[DFT (r2SCAN)] monoclinic Ga4NbO8 in C2/m, No. 12: mean-field ordering temperature = 149 K, paramagnetic Curie–Weiss temperature = -146 K, magnon band width = 195 meV, maximum magnon propagation speed = 88 km s⁻¹
[r²SCAN+rVV10] tetragonal Cs4GeSe4 in P4_2/nmc, No. 137: electron effective mass for density of states calculations = 1.6 m_e, CB effective density of states at 300 K = 5.1e+19 per cm³, energy distance from the lowest conduction band to the next = 0.00 eV, m_h = 2.7 m_e, hole DOS mass m_dh = 5.3 m_e, N_V (300 K) = 3e+20 per cm³
[hybrid DFT (HSE06)] monoclinic Cu2Ti3Nb2O12 in P2_1/c, No. 14: total magnetic moment per atom = 0.00 μ_B/atom
[DFT (r2SCAN)] orthorhombic HoNiGa4 in Cmcm, No. 63: C11 = 175 GPa, C12 = 50.3 GPa, C13 = 83.5 GPa, C22 = 195 GPa, C23 = 59.6 GPa, C33 = 151 GPa
[DFT (r2SCAN)] tetragonal Fe2RhCu in P4/mmm, No. 123: imaginary part of the interband dielectric function at 0.5 eV = 49, imaginary part of the interband dielectric function at 0.75 eV = 30, imaginary part of the interband dielectric function at 1 eV = 26, imaginary part of the interband dielectric function at 1.25 eV = 29, imaginary part of the interband dielectric function at 1.5 eV = 30, imaginary part of the interband dielectric function at 2 eV = 24
[DFT (r2SCAN)] monoclinic BaLaAu2 in P2_1/m, No. 11: R(450 nm) = 32 %, R(550 nm) = 52 %, R(633 nm) = 57 %, R(650 nm) = 58 %
[hybrid DFT (HSE06)] α-BaCu2Se2, (001) plane strained biaxially by +3%, remaining dimensions unchanged: theoretical energy gap = 1.63 eV [experiment: unstrained BaCu2Se2 (Pnma): band gap = 1.63 eV (diffuse reflectance)]
[r²SCAN+rVV10] Fm-3m HfN(100) on Pm-3m HoRh(100): ideal work of separation = 3.38 J/m2, shortest distance across the interface = 2.15 Å, work function of the film minus that of the substrate = -1.98 eV
[r²SCAN+rVV10] triclinic AgSb2F12 in P-1, No. 2: m_h* (34° from b*) = 9.1 m_e
[hybrid DFT (HSE06)] orthorhombic Rb2Zn2SbAs in Pmmn, No. 59: theoretical E_g^dir = 0.97 eV, theoretical band gap with SOC = 0.87 eV
[r²SCAN+D3(BJ)] orthorhombic HfO2 in Pbcn, No. 60: average volume per atom = 12.2 Å³ per atom [experiment: HfO2 (P21/c): volume = 11.53 Å³/atom (diffraction)]
[BEEF-vdW] 4H-Ag, +3% shear, axes [1-100] and [11-20]: theoretical energy gap = 0.00 eV [experiment: unstrained Ag (Fm-3m): band gap = 0 eV (a metal, no gap)]
[r²SCAN and HSE06] triclinic IrP2O7 in P-1, No. 2: frequency of the most intense IR-active phonon = 983 cm⁻¹, integrated intensity of the strongest infrared absorption band = 2271 km/mol, summed IR intensity ΣI_IR = 11732 km/mol, highest longitudinal-optic (LO) polar mode frequency = 1233 cm⁻¹
[DD-RSH-CAM] 2H-WS2, native W interstitial: (0/-1) acceptor level above the valence band = 1.25 eV, (0/-1) acceptor level below the conduction band = 0.37 eV, (-1/-2) double acceptor level above the valence band = 1.61 eV, (-1/-2) double acceptor level below the conduction band = 0.01 eV
[DFT (r2SCAN)] kullerudite (NiSe2): Bader partial charge averaged over Ni sites = 0.62 e, Bader partial charge averaged over Se sites = -0.31 e
[DFT (r2SCAN)] orthorhombic CaMnTi2N4 in Cmcm, No. 63: V_zz(Ca) = -2.39 ×10²¹ V/m², (V_xx − V_yy)/V_zz at the Ca site = 0.99, Ca quadrupolar coupling constant C_Q (absolute value) = 2.36 MHz, highest zero-field quadrupole resonance frequency of the Ca nuclei = 0.452 MHz, V_zz(Mn) = 1.59 ×10²¹ V/m², (V_xx − V_yy)/V_zz at the Mn site = 0.73
[hybrid DFT (HSE06)] hexagonal LaF3 (10-10) in P6_3/mmc, No. 194, outermost layer a half layer of F, subsurface LaF2, from the bulk band edges: surface electron affinity (EA) = 0.12 eV
[DFT (r2SCAN)] monoclinic Ca2SnO2S2 (111) in C2/m, No. 12, outermost layer O, subsurface S: outward relaxation of surface O atoms relative to the slab center = -0.09 Å
[DFT (r2SCAN)] tetragonal LaRhIn5 in P4/mmm, No. 123: optical dielectric constant (real part, 633 nm) = -3.8, imaginary dielectric function ε_2(633 nm) = 25
[a fit to the RPA's screening (on r²SCAN's bands)] rhombohedral ZnSnF6 in R-3, No. 148: inverse screening length μ = 1.44 Å⁻¹
[a dielectric-dependent hybrid with spin–orbit coupling] NaSbO3/AgSbO3 on SrTiO3(001) (remark: this method failed a lab check: barrier for electrons): electron barrier from the first layer into the second layer = -0.917 eV
[hybrid DFT (HSE06)] monoclinic CsRbO2Cl in Cm, No. 8: wavenumber of the lowest-lying optical phonon at the Brillouin zone centre (negative if imaginary) = 50.56 cm⁻¹
[DFT (r2SCAN)] Ga3AlN4 in Pm: average Ga vibrational frequency ω_av = 244 cm⁻¹, average Al vibrational frequency ω_av = 431 cm⁻¹, average N vibrational frequency ω_av = 606 cm⁻¹
[r²SCAN with HSE06's shift] a-Si16.2Li15B11.5O57.3 (remark: a learned potential made the glass): theoretical Tauc band gap = 7.08 eV, real part of the refractive index at 633 nm = 1.527
[Stillinger-Weber (force field)] tetragonal CdHg2Zn2Se5 in I-4m2, No. 119: polycrystalline shear modulus in the Voigt-Reuss-Hill approximation = 24.21 GPa, VRH Young's modulus = 63.67 GPa, C11 = 98.62 GPa, C12 = 33.86 GPa, C13 = 42.84 GPa, C33 = 80.92 GPa
[DFT (r2SCAN)] NiPdAs6 in C2/m: Ni 3d PDOS at E_F (states/eV/Ni atom) = 0.94, Pd 4d PDOS at E_F (states/eV/Pd atom) = 0.48, As 4s PDOS at E_F (states/eV/As atom) = 0.093, As 4p PDOS at E_F (states/eV/As atom) = 0.37
[DFT (r2SCAN)] monoclinic Ca8In2Ga in C2/m, No. 12: Ga atomic magnetic moment μ(Ga) = -0.11 Bohr magnetons
[DFT (r2SCAN)] orthorhombic LaMgRhIn3 in Pmma, No. 51: ratio of absorption cross-section to particle volume for a small sphere suspended in water at wavelengths of 400 to 700 nm = 15 μm²/μm³, ratio of absorption cross-section to particle volume for a small sphere suspended in water at wavelengths of 700 to 1350 nm = 3.6 μm²/μm³
[hybrid DFT (HSE06)] Ca5InGa2 in I4/mcm: density of states within about 0.4 eV of the Fermi energy = 0.530 states/eV per atom
[r²SCAN+rVV10] triclinic C10H18Cl3EuN2O5 in P-1, No. 2: Cl 3p electron count per atom (filled states) = 5.6, occupied Cl 3p band centre relative to the VBM = -0.97 eV
[r²SCAN+U] Sr2YMoO6 in C2/m: shear modulus = 62.0 GPa, elastic modulus = 163 GPa, Poisson ratio = 0.31, ρ = 5.42 g/cm³, bulk modulus B = 146 GPa, elastic anisotropy index Aᵁ = 0.61
[DFT (r2SCAN)] tetragonal Ca2Pt4P3 in I-4m2, No. 119: Drude plasma frequency = 2.94 eV, v_F,rms = 3.02 ×10⁵ m/s, resistivity–mean free path product (ρλ) = 20.4 ×10⁻¹⁶ Ω m², minimum plasma energy ħω_p = 1.94 eV, largest intraband plasma frequency = 3.33 eV, ρ_0λ along the best axis = 15.9 ×10⁻¹⁶ Ω m²